Simulation summary

According to r2SCAN+rVV10, Y6Sb5Se (space group C2/m) has a volume per atom of 28.6 A^3/atom.
According to r2SCAN+rVV10, Sr2GaSnN (space group P21/m) has a Sn 5p orbital occupancy per atom of 3.6, a Sn 5p-band center vs. EF (occupied states) of -1.93 eV, a N 2p orbital occupancy per atom of 4.6 and a N 2p-band center vs. EF (occupied states) of -2.79 eV.
When RbBiGeS4 (P21/c) is measured, the volume is 27.41 Å³/atom (153 K, diffraction). According to vdW-DF2, RbBiGeS4 (space group P2_1/c) has a volume per atom of 30.5 A^3/atom.
According to r²SCAN, Y2RhGa3 intermetallic (space group P6_3/mmc) has a site-projected magnetic moment of Y of 0.10 μB.
At the r²SCAN level, the (010) surface of CoAs2 (space group P21/c) (ending in As over Co, from the bulk band edges) shows a conduction band minimum below the vacuum level of 4.95 eV.
At the HSE level, BaCd2(AsO4)2 (space group R-3) shows a theoretical energy band gap of 3.80 eV.
According to r²SCAN, Mg2ZrIn4Sn intermetallic (space group I4/mmm) has an intraband plasma frequency of 5.51 eV, an rms Fermi velocity ⟨v_F²⟩^(1/2) of 7.47 ×10⁵ m/s, a resistivity–mean free path product (ρλ) of 13.1 ×10⁻¹⁶ Ω m², a plasma frequency along the direction where it is lowest of 5.08 eV, a maximum plasma frequency of 6.29 eV and a product of bulk resistivity and mean free path (ρ0λ) along the optimal axis of 10.3 ×10⁻¹⁶ Ω m².
At the r2SCAN+rVV10 with HSE06 band edges level, a F_{Se} center in rocksalt barium selenide shows an E(+/0) - E_VBM of 2.77 eV and an E_CBM - E(+/0) of 0.04 eV.
At the r²SCAN level, SrCaMgAg intermetallic (space group F-43m) shows an intraband plasma frequency of 5.08 eV, an rms Fermi velocity ⟨v_F²⟩^(1/2) of 5.98 ×10⁵ m/s and a resistivity–mean free path product (ρλ) of 12.9 ×10⁻¹⁶ Ω m².
At the r2SCAN+rVV10 level, the beryllium tin sulfide Be4SnS4 (space group R3m) shows a magnetic moment per atom of 0.00 μB/atom.
According to r2SCAN with HSE06 band edges, Ge on P's site in BaSi2P2 (space group P42mc) has an E(0/−) - E_VBM of 0.61 eV and an E_CBM - E(0/−) of 0.73 eV.
At the r²SCAN level, the potassium yttrium telluride KYTe2 (space group R-3m) shows an average electronic part of the relative permittivity of 5.817 and a n∞ (orientational average) of 2.412.
Experimentally, unstrained ZnS (4-layer polytype, P63mc) has a volume of 19.81 Å³/atom (diffraction). At the DFT-LDA level, 4H-zinc sulfide (under uniaxial strain of -0.5% in the [0001] direction) shows a volume per atom of 18.4 A^3/atom.
At the r2SCAN+rVV10 level, the 119Sn Mössbauer spectrum of SnSbSe2Br (space group P21/m) shows a Sn IS vs. CaSnO3 or SnO2 of 3.59 mm/s, a ΔEQ(Sn) of 0.78 mm/s, a tin electric field gradient (Vzz) of -9.28 ×10²¹ V/m² and a (Vxx − Vyy)/Vzz at the Sn site of 0.25.
At the r2SCAN with HSE06 band edges level, a F_{O} center in yttrium hafnium oxide Y4Hf3O12 (space group P-1) (2i site at (0.48, 0.12, 0.41), under the growth conditions most favorable for the defect) (remark: further charges may be stable) shows a defect formation energy of the +1 charge state for EF at the valence band edge of -4.01 eV.
According to r2SCAN with HSE06 band edges, a N_{O} center in strontium zirconium oxide Sr2Zr7O16 (space group R-3) (6c site (0, 0, 0.43), most favorable growth conditions for this defect) (remark: further charges may be stable) has a defect formation energy of the +3 charge state for EF at the valence band edge of -3.19 eV, a defect formation energy of the +2 charge state for EF at the valence band edge of -1.71 eV, a defect formation energy of the 0 charge state for EF at the valence band edge of 2.53 eV and a defect formation energy of the -1 charge state for EF at the valence band edge of 4.10 eV.